[DFT (r2SCAN)] ZnCaC2O6 in #148: calculated smallest direct gap = 5.648 eV
[DFT (r2SCAN)] BaNaI3 in #62: magnetization M = 0.00 μB/atom
[r2SCAN+rVV10] trirutile Li2GeF6: V/N = 9.9 Å3/atom [experiment: Li2GeF6 (P321): volume 10.48 Å³/atom (diffraction)]
[DFT (r2SCAN)] TaTiScO6 in #102: energy relative to competing phases = 28 meV per atom
[DFT (PBEsol)] Ti2CO in #166: average DOS within approximately ±0.2 eV of the Fermi level = 0.411 states/eV per atom, average Fermi velocity = 4.903 10⁵ m/s, GH = 147.0 GPa, Young's modulus E in the Hill approximation = 366.7 GPa, elastic tensor component C11 = 442.9 GPa, elastic tensor component C12 = 146.6 GPa
[PET-OMat-S (machine-learned potential)] AlBP2 in P-4m2, -1.5% biaxial strain in the (110) plane: wavenumber of the lowest-lying optical phonon at the Brillouin zone centre (negative if imaginary) = 194.9 1/cm
[r2SCAN+rVV10] GaLi3P2 in #64: density ρ = 2.60 g cm⁻³, energy relative to competing phases = -39 meV per atom, cohesive energy Ec = 3.24 eV per atom [experiment: GaLi3P2 (fluorite type): density 2.48 g/cm³]
[DFT (r2SCAN)] Co2PtZn2 in I4/mmm: V/N = 12.7 Å3/atom
[DFT (PBEsol)] Cu2AgIr in #123: elastic tensor component C44 = 110.8 GPa, direction-averaged Drude plasma frequency = 6.184 eV, intraband plasma frequency ωp (E ∥ ab) = 6.263 eV, ħω_p,c = 6.024 eV, (ρλ)_avg over directions = 7.641 10⁻¹⁶ Ω m², resistivity–mean free path product in the basal plane = 7.572 10⁻¹⁶ Ω m²
[DFT (r2SCAN)] UNS in #129: magnetization M = 0.33 μB/atom
[r2SCAN, averaged at 300 K] CdCN2 in #160: average effective mass of holes = 1.41 mₑ
[hybrid DFT (HSE06)] ZrCu2Cl6 in #5: calculated E_gap = 2.78 eV
[DFT (PBE)] wurtzite BeO: calculated E_gap = 7.64 eV [experiment: band gap 10.6 eV (wurtzite)]
[PBE0] CdZnTe2 in #115: calculated E_gap = 2.49 eV
[Boltzmann equation in r2SCAN] NaAlSi2S6 in Cc, temperature: 300: orientationally averaged κ_lat at 300 K from r2SCAN = 0.89 W/mK, κ_lat along the lowest-conductivity axis (T = 300 K, BTE, r²SCAN) = 0.61 W/mK, κL,max/κL,min at 300 K (r2SCAN, BTE) = 2.06, mean relative spectral width of the phonon modes at 300 K from Boltzmann transport theory at the r²SCAN level = 5.8 %, fractional contribution of intermode tunnelling to κph at T = 300 K from the phonon Boltzmann equation in r2SCAN = 36 %
[hybrid DFT (HSE06)] Fe4Co in I4/m, neutral Co vacancy, 25-atom cell: total spin moment per cell = 65.69 μB, largest on-site spin moment = 3.138 μB
[DFT (r2SCAN)] CsK2LiSe4 in I4/mcm: density ρ = 3.11 g cm⁻³, energy relative to competing phases = 65 meV per atom, cohesive energy Ec = 2.83 eV per atom
[DD-r2SCANH with spin-orbit coupling] VTl3Se4 in #217: DD-r2SCANH minimum direct gap minus fundamental gap = 0.00 eV
[r2SCAN, from the optical spectrum] PtBaP in #194, wavelength: 633, thickness: 10: Drude plasma frequency = 4.63 eV
[DFT (LDA)] Bi2Te3 in #166, two-dimensional crystal, 1 monolayer: energy of cleavage = 0.32 J/m2
[DFT (r2SCAN)] Eu4Sb2O in #139: compression modulus = 49 GPa
[an independent-particle absorption spectrum (r2SCAN+rVV10, shifted to HSE06's gap)] NbOClF in C2, gap: HSE06, wavelength: 459, thickness: 500: calculated absorption onset relative to the band gap = 0.27 eV, n at 459 nm = 2.35, optical anisotropy Δn (459 nm) = 0.724
[DFT (PBEsol)] Al2GaPAs2 in #8 (remark: without LO-TO splitting): ω_max(Γ) = 414 1/cm
[DFT (r2SCAN)] CdKP in #187: enthalpy of formation = -0.47 eV per atom
[hybrid DFT (HSE06)] FeGe2I6 in C2/m: calculated Eg^dir = 1.83 eV
[DFT (PBEsol)] α-AlLiO2, biaxially strained by +1.6% in the (11-20) plane: calculated smallest direct gap = 6.143 eV
[DFT (r2SCAN)] HfO2: polar orthorhombic HfO2 with 1 Si added, and 1 Hf and 2 O removed, in charge state +2, structure 30d966: energy relative to the starting structure = -0.61 eV
[hybrid DFT (HSE06)] LaAl2(BO3)3 in P321: calculated Eg^dir = 7.37 eV
[DFT (r2SCAN)] Bi4La3Li3 in #220: density ρ = 7.83 g cm⁻³, energy relative to competing phases = 174 meV per atom, cohesive energy Ec = 3.45 eV per atom
[PBEsol+D3] MgZnO2 in P3m1: V/N = 11.8 Å3/atom
[hybrid DFT (HSE06)] GaTeBr in Pnnm: calculated E_gap = 2.93 eV
[r2SCAN+U+rVV10] V2O4H in #4: density ρ = 4.50 g cm⁻³, energy relative to competing phases = 14 meV per atom